Calculated properties

Y6In2Ga intermetallic (P-62m, #189) / r2SCAN meta-GGA / Ga 4s electron count per atom (filled states): 1.2 / Ga 4s-band center vs. E_F (occupied states): -6.12 eV / Ga 4p electron count per atom (filled states): 2.7 / Ga 4p-band center vs. E_F (occupied states): -1.41 eV
strontium bismuth molybdenum oxide (SrBi2Mo4O16) (C2/c, #15) / r2SCAN meta-GGA / O 2p electron count per atom (filled states): 4.8 / DOS-weighted average of E − E_VBM over occupied O 2p states: -2.45 eV
Ge0.976Hf0.024O2 (P42/mnm), random alloy / r2SCAN meta-GGA / mean separation between nearest-neighbor germanium and oxygen atoms: 1.89 Å / mean separation between nearest-neighbor hafnium and oxygen atoms: 2.03 Å
yttrium rhodium iridium boride (Y2Rh3Ir2B4) (Fmmm, #69) / r2SCAN meta-GGA / interband ε_2 at 0.5 eV: 26 / interband ε_2 at 0.75 eV: 31 / interband ε_2 at 1 eV: 27 / interband ε_2 at 1.25 eV: 24 / interband ε_2 at 1.5 eV: 23 / interband ε_2 at 2 eV: 20
thallium yttrium plutonium selenide (Tl3Y2PuSe6) (C2/m, #12) / r2SCAN+rVV10 / nearest-neighbour Y–Se distance: 2.87 Å / nearest-neighbour Pu–Se distance: 2.92 Å / nearest-neighbour Tl–Se distance: 3.27 Å
YbNi2As2 (I4/mmm), +1% biaxial strain in the (100) plane / r2SCAN meta-GGA / energy difference ΔE with respect to the unstrained lattice: 2.100 meV atom⁻¹ / average in-plane stress (tensile positive): 2.069 GPa
Gd2Si4CN6 (P2_1/c, #14) / r2SCAN meta-GGA / convex hull distance ΔE_hull: 0.0 meV atom⁻¹ / cohesive energy: 6.22 eV atom⁻¹ / volumetric mass density: 5.64 g/cm3
cesium thorium chloride (Cs2ThCl8) (C2/m, #12) / r2SCAN+rVV10 / DOS-weighted average of E − E_VBM over occupied Cl 3p states: -1.36 eV
MgWO4 (P2/c) / r2SCAN meta-GGA / E_f: -2.60 eV atom⁻¹; vs measured: formation enthalpy -366.3 kcal/mol (298 K)
C18H12MnN2O4 (P-1, #2) / r2SCAN + spin-orbit coupling / m_orb(Mn) for M ∥ [1 −0.44 0.77]: -0.001 μ_B / m_orb(Mn) for M ∥ [1 0.80 −0.13]: -0.002 μ_B
Ba2CaUO6 (P21/c) / r2SCAN meta-GGA / average Ba Bader charge: 1.59 e / average Ca Bader charge: 1.58 e / average U Bader charge: 2.92 e / average O Bader charge: -1.28 e
film of Fm-3m Al(111) on P4_2/mnm RuO2(100), coincidence cell 4 / r2SCAN+rVV10 / work of separation (WoS): 5.38 J/m^2 / minimum atom–atom distance between film and substrate: 1.71 Å / work function of Al minus that of RuO2: -1.68 eV
MgPtBe4 intermetallic (F-43m, #216) / r2SCAN meta-GGA / volumetric mass density: 6.96 g/cm3 / cohesive energy: 4.26 eV atom⁻¹
cubic BAs / HSE06@PBE / computed minimum vertical band gap: 4.090 eV; vs measured: smallest direct gap 4.12 eV (zinc blende, 300 K, spectroscopic ellipsometry)
holmium cadmium sulfide (Ho2CdS4) (Fd-3m, #227) / r2SCAN+rVV10 / B_0: 72 GPa
NaTi5O8 (C2/m) / r2SCAN meta-GGA / computed energy band gap: 0.00 eV
MnPd8Al2 intermetallic (C2/m, #12) / r2SCAN meta-GGA (remark: metallic, and in good metals electrons carry most of the heat) / Pugh ratio (K/G): 3.41 / longitudinal wave velocity: 4.82 km s⁻¹ / transverse sound velocity: 2.22 km s⁻¹ / Debye sound velocity v_D: 2.50 km s⁻¹ / Debye temperature T_D: 304 K / lower limit of lattice thermal conductivity: 0.86 W m-1 K-1
potassium cerium bromide (KCe3Br8) (C2/m, #12) / r2SCAN+U shifted to the HSE06 gap / computed onset energy in excess of the band gap E_g: 0.13 eV / photon energy at which the direct absorption coefficient reaches 10 μm⁻¹: 3.33 eV / direct contribution to the absorption coefficient at 589 nm: 3.0 per μm / ideal PCE at 0.5 μm absorber thickness (direct transitions only): 25.0 %
V2(OH)2BrCl (P3m1, #156) / r2SCAN+U+rVV10 / average V Bader charge: 1.48 e / average O Bader charge: -1.34 e / average H Bader charge: 0.58 e / average Br Bader charge: -0.70 e / average Cl Bader charge: -0.75 e
La3Ni2Au4 intermetallic (C2/m, #12) / r2SCAN meta-GGA / Fermi-level density of states: 0.72 per eV per atom
Ti2W2CoPt3Si8 (C2/m), at 16 GPa / SevenNet-0 (machine-learned potential) / cell volume per atom: 12.9 Å³ per atom
film of Pnnm Zr2Se(010) on P-4m2 InGaSb2(100) [zincblende (110)] / r2SCAN+rVV10 / minimum atom–atom distance between film and substrate: 2.73 Å / interfacial dipole: -0.86 eV
TaNbPdAu intermetallic (P4mm, #99) / r2SCAN meta-GGA / nearest-neighbour Nb–Pd distance: 2.74 Å / nearest-neighbour Ta–Au distance: 2.79 Å
wurtzite-derived Zn3WN4, point defect Ce(Zn), site 2a at 0 0.17 0 / r2SCAN with HSE06 band edges / charge-state transition level (+/2+) referenced to the VBM: 1.52 eV / charge-state transition level (+/2+) under the CBM: 2.32 eV / charge-state transition level (0/+) referenced to the VBM: 3.02 eV / donor ionization energy (0/+): 0.82 eV / acceptor ionization energy (-/0): 3.54 eV / charge-state transition level (-/0) under the CBM: 0.30 eV
La4Ni2Zn3 (P2/m) / r2SCAN meta-GGA / interband ε_2 at 0.5 eV: 91 / interband ε_2 at 0.75 eV: 59 / interband ε_2 at 1 eV: 44 / interband ε_2 at 1.25 eV: 30 / interband ε_2 at 1.5 eV: 22 / interband ε_2 at 2 eV: 19
barium vanadium nickel arsenide (BaVNiAs2) (I-4m2, #119), on the lattice of BaVNiP2 / PBEsol+DMFT / computed energy band gap: 0.00 eV
P6_3/mmc LaSeF(0001) grown on R-3m Bi2Se3(0001) / r2SCAN+rVV10 with HSE06 band edges / ΔE_v (LaSeF relative to Bi2Se3): 0.85 eV
TlNO2 (P3121) / r2SCAN meta-GGA / nearest-neighbour N–O distance: 1.25 Å / nearest-neighbour Tl–O distance: 2.86 Å
Cmcm NbB(010) on Fd-3m Si(110) / r2SCAN+rVV10 (remark: this method failed a lab check: work of separation) / work of separation (WoS): 4.15 J/m^2
silver manganese chromium sulfide (AgMnCr4S8) (F-43m, #216) / r2SCAN meta-GGA / Ag 4d electron count per atom (filled states): 9.7 / Ag 4d-band center vs. E_F (occupied states): -3.67 eV / Mn 3d electron count per atom (filled states): 5.2 / Mn 3d-band center vs. E_F (occupied states): -3.17 eV / Cr 3d electron count per atom (filled states): 4.7 / Cr 3d-band center vs. E_F (occupied states): -2.22 eV
NiRh4CuAl2 intermetallic (P4/mmm, #123) / r2SCAN meta-GGA / E_f: -0.58 eV atom⁻¹
MgHfAgAu (F-43m) / r2SCAN meta-GGA / Hf 5d electron count per atom (filled states): 3.4 / Hf 5d-band center vs. E_F (occupied states): -2.36 eV / Ag 4d electron count per atom (filled states): 9.7 / Ag 4d-band center vs. E_F (occupied states): -5.49 eV / Au 5d electron count per atom (filled states): 9.6 / Au 5d-band center vs. E_F (occupied states): -5.31 eV